Simulation summary

[MN12-SX] fcc Ir (Fm-3m), +1.5% biaxial strain in the (110) plane: theoretical energy band gap = 0.0 eV [measured: unstrained Ir (fcc, Fm-3m): band gap = 0 eV (a metal, no gap)]
[optB88-vdW] Mg4RhNi2Ag (R-3m): theoretical energy band gap = 0.0 eV
[HSE06 hybrid DFT] Ca₂Cu₂ThS₅ (C2/m): theoretical energy band gap = 1.7 eV
[HSE06 hybrid DFT] ThNiAl (P-62m), (10-10) surface, 6.0 Å film: theoretical energy band gap = 0.0 eV
[vdW-DF-cx] diamond-cubic Ge, at p = 2 GPa (remark: doubtful: the gap is so narrow that the bands may be crossed or inverted): theoretical energy band gap = 0.1 eV
[DFT (PBEsol)] Cu₂GaAlTe₄ (I-42m): theoretical energy band gap = 0.2 eV [measured: Cu2GaAlTe4 (alloy, I-42d): band gap = 1.65 eV (film, optical absorption)]
[DFT-LDA] W₂CrMo (P4/mmm): theoretical energy band gap = 0.0 eV
[HISS] ScPtGaAl (Cmc2₁): theoretical energy band gap = 0.0 eV
[HSE06 hybrid DFT] YbZr(PO₄)₂ (C2): theoretical energy band gap = 0.5 eV
[HSE06 hybrid DFT] Mg3MoP4 (Pmn21), +1% uniaxial strain along [100], other dimensions held: theoretical energy band gap = 1.2 eV
[HSE06 hybrid DFT] Al₇Si₁₆BC₁₆N₈ (P3m1): theoretical energy band gap = 3.3 eV
[HSE06 hybrid DFT] Ti₆TeSe₃ (Amm2): theoretical energy band gap = 0.0 eV
[G0W0 from r2SCAN, plus r2SCAN's shift by spin-orbit coupling] ZnTe (F-43m), structure relaxed with r2SCAN+rVV10: theoretical energy band gap = 2.4 eV [measured: band gap = 2.26 eV (298 K)]
[r2SCAN meta-GGA] CoCuAl₅ (R3m), (11-20) slab, 4.2 Å thick film: theoretical energy band gap = 0.0 eV
[DFT (PBEsol)] Ti6MnSb (Pm-3): theoretical energy band gap = 0.0 eV
[DFT (PBEsol)] Cd₃Zn₃S₂Se₄ (Pm), under biaxial strain of -0.8% in the (001) plane: theoretical energy band gap = 0.6 eV
[HSE06 hybrid DFT] Pd₈P₂S (C2/m): theoretical energy band gap = 0.0 eV
[AM05] trigonal BaSi₂, [11-20] axis strained uniaxially by -1.6%: theoretical energy band gap = 0.0 eV [measured: unstrained BaSi2 (Pnma): band gap = 1.3 eV]
[DFT-LDA] Sr2LaAl9 (R-3m), on the lattice of Ca2LaAl9: theoretical energy band gap = 0.0 eV
[HSE06 hybrid DFT] W₂Se₃Te (R3m): theoretical energy band gap = 1.2 eV
[DD-RSH-CAM] CS₂ (Pnma), at p = 0.5 GPa: theoretical energy band gap = 5.4 eV
[HSE06 hybrid DFT] LaOS (Cmce): theoretical energy band gap = 2.5 eV [measured: optical gap = 2.56 eV (the onset of absorption within the sulphur pairs, at an unstated temperature, by diffuse reflectance, on a powder)]
[HSE06 hybrid DFT] KPtO₂ (Cmcm): theoretical energy band gap = 1.7 eV
[HSE06 hybrid DFT] Ba₂BiSbO₆ (R-3): theoretical energy band gap = 2.9 eV